Calculated properties

C4H4CdN10 (Pbcn); r2SCAN+rVV10 shifted to the HSE06 gap; RI (long-wavelength limit): 2.33; ε<sub>inf</sub>: 5.45; index of refraction at 589 nm: 5.56; birefringence in the long-wavelength limit: 0.136; birefringence at a wavelength of 589 nm: 2.877; direct absorption onset at α = 1 μm⁻¹: 1.77 eV
BaIr<sub>3</sub>Zn<sub>2</sub> (P6/mmm, hexagonal), 193Ir Mössbauer spectrum; r2SCAN meta-GGA; isomer shift (IS) at the Ir site relative to Ir metal: 0.37 mm/s
Pd<sub>3</sub>Pt<sub>2</sub>Cu<sub>6</sub> (R-3m, rhombohedral); r2SCAN meta-GGA; bare plasma frequency ω<sub>pl</sub>: 6.36 eV; rms Fermi velocity ⟨v_F²⟩^(1/2): 6.98 ×10⁵ m/s; resistivity–mean free path product (ρλ): 9.02 ×10⁻¹⁶ Ω m²; smallest intraband plasma frequency: 4.55 eV; ħω_p (max): 7.09 eV; resistivity scaling figure of merit ρλ for the best axis: 7.05 ×10⁻¹⁶ Ω m²
CaCu<sub>2</sub>Ga<sub>5</sub> (Immm, orthorhombic); r2SCAN meta-GGA; principal component of the electric field gradient at the calcium site: 1.45 ×10²¹ V/m²; Ca-site field-gradient asymmetry parameter: 0.32; Ca quadrupolar coupling magnitude: 1.43 MHz; highest Ca NQR frequency: 0.303 MHz; principal component of the electric field gradient at the copper site: 1.36 ×10²¹ V/m²; Cu-site field-gradient asymmetry parameter: 0.48
stannite CuZn2InS4 (I-42m), +1.6% uniaxial strain along [110]; r2SCAN meta-GGA; cell volume per atom: 20.5 Å³/atom
cobaltic fluoride (Pnma, orthorhombic); HSE06 fit to orders, Monte Carlo (remark: classical, and 529 K with the quantum factor); antiferromagnetic ordering temperature T_N by HSE06 total-energy mapping: 352 K; vs measured: CoF3 (R-3c): Néel temperature 460 K
Ca2PF (Pmmn); r2SCAN meta-GGA; lowest zone-centre optic mode frequency (negative when imaginary): 97.46 cm^-1; κ<sub>l</sub>,avg (300 K): 6.735 W/(m·K); κ<sub>l</sub>,avg (300 K, no isotope scattering): 6.823 W/(m·K)
HfNb<sub>2</sub>O<sub>7</sub> (P2<sub>1</sub>/c, monoclinic); r2SCAN+rVV10; calculated bandgap: 3.27 eV